DFT results

rhombohedral P₃TlZn₄ (#166) | r²SCAN | perceptual lightness L* 70 | a* value 1 | b* (CIELAB color) -7 | CIELAB chroma C* 7
tetragonal CGeMn₃ (#140) | r²SCAN | maximum magnetic moment on an individual atom 3.00 μB | magnetization 0.21 T | magnitude of the spin polarisation of the Fermi-level density of states 30 % | energy by which FM order is favored over the best competing order -64 meV per magnetic atom
cubic CsH (#225), lattice parameters set to RbH values | PBEsol | average nearest-neighbour interatomic distance 2.963 angstrom | mean bond length between the Cs site and its 6 nearest neighbours 2.963 angstrom
hexagonal CHf₃N₂ (#189) | PET-OMAD-S (machine-learned potential) | volume per atom 12 A^3/atom
monoclinic MgP₂Pd₈ (#12) | r²SCAN | intraband plasma frequency 3.98 eV | Fermi-surface rms average of vF 5.30 ×10⁵ m/s | resistivity–mean free path product (ρλ) 17.5 ×10⁻¹⁶ Ω m² | ħω_p,min 3.60 eV | largest principal value of ωp 4.59 eV | ρ × λ (best axis) 13.6 ×10⁻¹⁶ Ω m²
NH4Ga(NH3)F4 (C2/m), electrons | HSE06 + SOC | 300 K Seebeck coefficient when doped to 1e+18 carriers per cubic centimeter -407 μV K⁻¹ | 300 K Seebeck coefficient when doped to 1e+19 carriers per cubic centimeter -216 μV K⁻¹ | 300 K Seebeck coefficient when doped to 1e+20 carriers per cubic centimeter -70 μV K⁻¹
In₂Te₅(II) (#15) | r²SCAN+rVV10 | G 11.2 GPa | elastic modulus 28.2 GPa | Poisson ratio 0.25 | density 5.89 g/cm3 | bulk modulus of elasticity 18.3 GPa | universal anisotropy 0.28
Sc3Ni2Si3 (Cmcm) | r²SCAN | elastic tensor component C11 252 GPa | elastic tensor component C12 83.8 GPa | elastic tensor component C13 69.2 GPa | elastic tensor component C22 218 GPa | elastic tensor component C23 81.8 GPa | elastic tensor component C33 230 GPa
Sr6Au2S (Pnnm) | r²SCAN | formation energy per atom -0.9 eV per atom
monoclinic BiMg₄Rh (#15) | r²SCAN | formation energy per atom -0.3 eV per atom
tetragonal Os₂Si₂U (#139) | r²SCAN | average vibrational frequency of the uranium atoms 91 cm-1 | average vibrational frequency of the osmium atoms 146 cm-1 | average vibrational frequency of the silicon atoms 370 cm-1
amorphous SiAlYOxNy (Si:Al:Y = 65:30:5, O:N = 45:55) | r²SCAN with HSE06's shift (remark: a learned potential made the glass) | calculated band gap energy by the Tauc method 4.806 eV | real part of the refractive index at 633 nm 1.852
trigonal Mo₂O₈W (#164), +3% (0001) biaxial strain | r²SCAN+rVV10 (remark: doubtful) | E(ε) − E(0) 11.53 meV/atom
Sr2Cu2ZnO2Se2 (I4/mmm), holes | r²SCAN + SOC (remark: The undoped crystal's own electrons and holes change the coefficient by 10 μV/K or more up to 10¹⁸ per cm³ at 900 K, and the second set's often at heavier doping and lower temperature too. Those values hang on the gap, and on giving electrons and holes the same relaxation time. r2SCAN usually makes a gap too narrow. HSE06 gives these bands a gap of 1.86 eV) | maximum PF/τ at 300 K 12 ×10¹⁰ W/(m K² s) | maximum PF/τ at 600 K 32 ×10¹⁰ W/(m K² s) | maximum PF/τ at 900 K 49 ×10¹⁰ W/(m K² s)
trigonal Ga₂Mg₂S₅ (#164) | a hybrid's calculation of manganese's light (HSE06 ΔSCF on r²SCAN+U's structure, scaled to measurement) | Eem(Mn²⁺) 1.587 eV
BaCuScSe3 (P21/m) | r²SCAN+rVV10 | pressure derivative of the band gap -19.8 meV/GPa | calculated band gap volume deformation potential 1.04 eV | calculated volume deformation potential of the minimum direct band gap 0.47 eV | bulk modulus of elasticity 52.8 GPa
hexagonal BaIS₆Tl (#187) | r²SCAN | formation energy per atom -0.6 eV per atom
monoclinic N₆Zn (#5) | HSE06 | calculated electronic band gap 5.0 eV
orthorhombic AsHfTa (#62) | r²SCAN | magnitude of e²qQ/h at the Ta site 1147 MHz | position of the highest-frequency peak in the tantalum NQR spectrum 239 MHz | principal EFG component Vzz at the As site 5.74 ×10²¹ V/m² | EFG asymmetry (As) 0.44 | magnitude of e²qQ/h at the As site 43.2 MHz | position of the highest-frequency peak in the arsenic NQR spectrum 22.3 MHz
tetragonal CdIn₂Pt₂Sc (#115) | r²SCAN | D(E) averaged from about 0.2 eV below to about 0.2 eV above EF 0.642 states/eV per atom
tetragonal AgPd₉Zn₂ (#123) | r²SCAN | G 40.2 GPa | elastic modulus 111 GPa | Poisson ratio 0.39 | density 11.2 g/cm3 | bulk modulus of elasticity 166 GPa | universal anisotropy 1.9
SrSc4Ag5 (P4/mmm) | r²SCAN (remark: metallic, and in good metals electrons carry most of the heat) | Pugh ratio (K/G) 2.57 | longitudinal sound velocity 4.19 km/s | shear wave velocity 2.12 km/s | average sound velocity 2.38 km/s | Debye temperature TD 255 K | glass limit of κ_lat 0.61 W/m·K
S in Cu at 550 K | r²SCAN | grain boundary segregation free energy -0.974 eV | ΔE_seg (deepest site) -1.27 eV | ΔV per solute atom 3.91 Å³
monoclinic AsNa₂O₄Y (#10) | r²SCAN+D3(BJ) | softest optical mode frequency at q = 0 (negative if unstable) -310.9 cm-1 | one-third of the trace of the high-frequency dielectric tensor 4.516 | n_avg (long-wavelength limit, mean over directions) 2.125
tetragonal Ge₂SbSc₄ (#122), Si substitutional on Ge (Si(Ge)), 1 out of 8 | PBEsol | D(E) averaged from about 0.4 eV below to about 0.4 eV above EF 0.731 states/eV per atom
monoclinic CuH₂O₈S₂ (#14) | r²SCAN | site-projected magnetic moment of Cu 0.74 μB
MgHgS2 (I-42d) | r²SCAN-L | electron effective mass m* 0.21 m₀
cubic Ag₃Br₁₂NpRb₄ (#229) | r²SCAN+U | formation energy per atom -1.4 eV per atom
cubic CaPd₃S₄ (#223), neutral Ca monovacancy (V(Ca)), 32-atom supercell | B3PW91 (remark: doubtful) | net μ_spin per cell 0.250 μB | highest spin magnetic moment among all atomic sites 0.014 μB
4H-CSi, H–Cl complex (Hᵢ–Cl(C)) | HSE06 (remark: Cl_C–H_i(+4) may not be converged) | metastable transition level (4+/3+) above Ev 1.64 eV | metastable transition level (4+/3+) below Ec 1.50 eV
NiCr2O4 (I41/amd) | r²SCAN | θCW -365 K; vs experimental value: NiCr2O4 (spinel, Fd-3m): Curie-Weiss temperature -570 K
V6WO12 (R-3), on the lattice of In6WO12 | r²SCAN | softest optical mode frequency at q = 0 (negative if unstable) -128.8 cm-1